compound, source, volume of the unit cell [Å³]
"TbNiGe2 (Cmcm, Z = 4, 295 K, neutron powder diffraction)", measured, 278.5